{"formula": "ZrW3S7Te", "sg": "P3m1, No. 156", "case": "pressure: 1 GPa", "xc": "r2SCAN+D3(BJ)", "cell length a [Å]": 3.292, "length of lattice vector c [Å]": 24.76, "density ρ [g/cm³]": 7.110, "mean nearest-neighbour distance [Å]": 2.470, "minimum distance from Zr to its nearest neighbors [Å]": 2.506, "longest Zr–X distance (X = first-shell neighbor) [Å]": 2.510}
{"formula": "SbO2", "sg": "Pna21", "xc": "HSE06+D3", "cell length a [Å]": 5.399, "cell length b [Å]": 4.781, "length of lattice vector c [Å]": 11.712, "experimental value": "a = 5.444, b = 4.809, c = 11.769 Å (cervantite (orthorhombic), 300 K, powder XRD full-profile refinement, on the paper's own axes)"}
{"formula": "Cd2Sn2AsSb3", "sg": "C2", "case": "Bi substituting for Cd, 1 in 8", "xc": "r²SCAN", "cell length a [Å]": 14.24, "cell length b [Å]": 6.553, "length of lattice vector c [Å]": 6.498, "⟨d⟩ from the doped site to its 4 NNs [Å]": 3.005, "relative change in volume per atom [%]": 2.303}
{"formula": "YGa", "sg": "Cmcm", "xc": "BLYP", "cell length a [Å]": 4.416, "cell length b [Å]": 10.997, "length of lattice vector c [Å]": 4.124, "experimental value": "a = 4.302, b = 10.86, c = 4.073 Å (on the paper's own axes)"}
{"formula": "rock-salt silver(I) bromide", "sg": "Fm-3m, No. 225", "xc": "rev-vdW-DF2", "cell length a [Å]": 5.763, "experimental value": "a = 5.77 Å (sodium chloride structure, 298 K)"}
{"formula": "GdK3F6", "sg": "P21/c, No. 14", "xc": "RPBE", "cell length a [Å]": 6.612, "cell length b [Å]": 6.830, "length of lattice vector c [Å]": 11.544, "angle between the a and c axes [deg]": 124.38, "experimental value": "a = 6.376, b = 6.592 Å (single crystal, single-crystal X-ray diffraction, on the paper's own axes)"}
{"formula": "Al2Cu2S3Te", "sg": "C2, No. 5", "case": "P_S center (site 1 of 2), sublattice concentration 1/12", "xc": "r²SCAN", "cell length a [Å]": 12.18, "cell length b [Å]": 5.446, "length of lattice vector c [Å]": 5.474, "⟨d⟩ from the doped site to its 4 NNs [Å]": 2.273, "relative change in volume per atom [%]": 0.254}
{"formula": "Mo6WNb", "sg": "P4/mmm, No. 123", "xc": "r²SCAN", "cell length a [Å]": 4.484, "length of lattice vector c [Å]": 6.355, "density ρ [g/cm³]": 11.08, "mean nearest-neighbour distance [Å]": 2.744}
{"formula": "Sn3TiS8", "sg": "P2/m, No. 10", "xc": "HSE06+D3", "cell length a [Å]": 6.029, "cell length b [Å]": 3.583, "length of lattice vector c [Å]": 12.52, "density ρ [g/cm³]": 4.057, "mean nearest-neighbour distance [Å]": 2.502, "interaxial angle β in the conventional cell [deg]": 90.65}
{"formula": "Y4SeTe5", "sg": "C2/m, No. 12", "case": "(010) biaxial strain, ε = -1.2%", "xc": "r²SCAN", "cell length a [Å]": 18.60, "cell length b [Å]": 4.333, "length of lattice vector c [Å]": 8.576, "density ρ [g/cm³]": 5.312, "mean nearest-neighbour distance [Å]": 2.987, "minimum distance from Se to its nearest neighbors [Å]": 3.052}
{"formula": "Bi4Sr4Rb3K", "sg": "I4mm, No. 107", "case": "(001) biaxial strain, ε = +2.4%", "xc": "HSE06", "cell length a [Å]": 8.299, "length of lattice vector c [Å]": 17.07, "density ρ [g/cm³]": 4.187, "mean nearest-neighbour distance [Å]": 3.478, "minimum distance from Sr to its nearest neighbors [Å]": 3.384, "longest Sr–X distance (X = first-shell neighbor) [Å]": 3.408}
{"formula": "CuAu-ordered CuInS2", "sg": "P-4m2", "case": "As substituting for In, 1 in 8", "xc": "r²SCAN", "cell length a [Å]": 3.926, "length of lattice vector c [Å]": 5.505, "⟨d⟩ from the doped site to its 4 NNs [Å]": 2.508, "relative change in volume per atom [%]": -0.035}
{"formula": "Cu9SbAs2S12", "sg": "I-42m", "xc": "r²SCAN", "cell length a [Å]": 5.296, "length of lattice vector c [Å]": 31.73}
{"formula": "Ba3Sr2Ti5O15", "sg": "C2/m", "xc": "BLYP", "cell length a [Å]": 17.079, "cell length b [Å]": 5.698, "length of lattice vector c [Å]": 6.980, "angle between the a and c axes [deg]": 105.80}
{"formula": "PdYMg2", "sg": "Cmcm, No. 63", "xc": "r²SCAN", "cell length a [Å]": 4.184, "cell length b [Å]": 10.18, "length of lattice vector c [Å]": 8.257}
{"formula": "PdHf5", "sg": "Cmmm, No. 65", "xc": "r²SCAN", "cell length a [Å]": 4.903, "cell length b [Å]": 15.15, "length of lattice vector c [Å]": 3.333, "density ρ [g/cm³]": 13.40, "mean nearest-neighbour distance [Å]": 2.891, "minimum distance from Pd to its nearest neighbors [Å]": 2.788}
{"formula": "SnMgPb2Te4", "sg": "R3m, No. 160", "case": "(11-20) biaxial strain, ε = +1%", "xc": "HSE06", "cell length a [Å]": 4.506, "length of lattice vector c [Å]": 44.42, "density ρ [g/cm³]": 6.877, "mean nearest-neighbour distance [Å]": 3.108, "minimum distance from Te to its nearest neighbors [Å]": 2.985, "longest Te–X distance (X = first-shell neighbor) [Å]": 3.341}
{"formula": "Rh3La7", "sg": "P63mc, No. 186", "xc": "r²SCAN", "cell length a [Å]": 10.10, "length of lattice vector c [Å]": 6.649, "experimental value": "a = 10.145, c = 6.434 Å (D10_2 type, X-ray diffraction)"}
{"formula": "CdAg2SiSe4", "sg": "I-42m, No. 121", "xc": "HSE06", "cell length a [Å]": 5.841, "length of lattice vector c [Å]": 12.16, "density ρ [g/cm³]": 5.379, "mean nearest-neighbour distance [Å]": 2.432, "minimum distance from Se to its nearest neighbors [Å]": 2.290, "longest Se–X distance (X = first-shell neighbor) [Å]": 2.691}
{"formula": "ZnCdS2", "sg": "R3m, No. 160", "xc": "PBEsol", "cell length a [Å]": 3.936, "length of lattice vector c [Å]": 39.10, "density ρ [g/cm³]": 4.595, "mean nearest-neighbour distance [Å]": 2.386, "minimum distance from S to its nearest neighbors [Å]": 2.310, "longest S–X distance (X = first-shell neighbor) [Å]": 2.509}
{"formula": "TaSiGe", "sg": "P3112, No. 151", "xc": "r²SCAN", "cell length a [Å]": 4.875, "length of lattice vector c [Å]": 6.649, "density ρ [g/cm³]": 10.26, "mean nearest-neighbour distance [Å]": 2.612, "minimum distance from Ge to its nearest neighbors [Å]": 2.600, "longest Ge–X distance (X = first-shell neighbor) [Å]": 2.878}
{"formula": "CoMnCrSi", "sg": "F-43m, No. 216", "xc": "PBEsol", "remark": "doubtful", "cell length a [Å]": 5.594, "density ρ [g/cm³]": 7.360, "mean nearest-neighbour distance [Å]": 2.422}
{"formula": "H3SI", "sg": "R3m, No. 160", "xc": "HSE06+D3", "cell length a [Å]": 5.813, "length of lattice vector c [Å]": 9.579, "density ρ [g/cm³]": 2.879, "mean nearest-neighbour distance [Å]": 1.600, "mean bond length at the I site for 3-fold coordination [Å]": 2.467}
{"formula": "NbW", "sg": "Amm2", "case": "-0.8% uniaxial strain along [001]", "xc": "r²SCAN", "cell length a [Å]": 3.220, "cell length b [Å]": 4.592, "length of lattice vector c [Å]": 13.63, "density ρ [g/cm³]": 13.68, "mean nearest-neighbour distance [Å]": 2.749, "minimum distance from Nb to its nearest neighbors [Å]": 2.745}
{"formula": "HgNa2Cs2As2", "sg": "R-3m, No. 166", "xc": "HSE06", "cell length a [Å]": 5.459, "length of lattice vector c [Å]": 31.76, "density ρ [g/cm³]": 4.025, "mean nearest-neighbour distance [Å]": 2.993}
{"formula": "Al16Ir7Ti6", "sg": "Fm-3m, No. 225", "case": "Au_Ti center, sublattice concentration 1/6", "xc": "r²SCAN", "cell length a [Å]": 12.10, "⟨d⟩ from the doped site to its 16 NNs [Å]": 3.191, "relative change in volume per atom [%]": 0.420}
{"formula": "Au2Tm", "sg": "I4/mmm, No. 139", "xc": "optB86b-vdW", "cell length a [Å]": 3.663, "length of lattice vector c [Å]": 8.920, "experimental value": "a = 3.644, c = 8.896 Å (diffraction)"}
{"formula": "LiBa5Nb4O15", "sg": "R-3m", "case": "Sb substituting for Nb (3-fold site), 1 in 4", "xc": "r²SCAN", "cell length a [Å]": 5.801, "length of lattice vector c [Å]": 35.78, "⟨d⟩ from the doped site to its 3 NNs [Å]": 1.938, "relative change in volume per atom [%]": -0.002}
{"formula": "CN", "sg": "Pnnm, No. 58", "case": "(010) biaxial strain, ε = -3%", "xc": "HSE06", "cell length a [Å]": 3.795, "cell length b [Å]": 5.356, "length of lattice vector c [Å]": 2.286, "density ρ [g/cm³]": 3.720, "mean nearest-neighbour distance [Å]": 1.394, "minimum distance from C to its nearest neighbors [Å]": 1.394, "experimental value": "CN (Pnnm): a = 3.935 Å (single crystal, synchrotron single-crystal XRD, on the paper's own axes)"}
{"formula": "InZrPd2", "sg": "Fm-3m, No. 225", "xc": "r²SCAN", "cell length a [Å]": 6.583, "experimental value": "a = 6.569 Å (polycrystal, 295 K, powder X-ray diffraction)"}
{"formula": "W2NiCoP4", "sg": "P-3m1, No. 164", "xc": "r²SCAN", "cell length a [Å]": 3.310, "length of lattice vector c [Å]": 11.15, "density ρ [g/cm³]": 9.558, "mean nearest-neighbour distance [Å]": 2.318}
{"formula": "Zn2CdMg2O5", "sg": "Imm2, No. 44", "xc": "r²SCAN", "cell length a [Å]": 3.289, "cell length b [Å]": 3.293, "length of lattice vector c [Å]": 23.27, "density ρ [g/cm³]": 4.900, "mean nearest-neighbour distance [Å]": 1.995}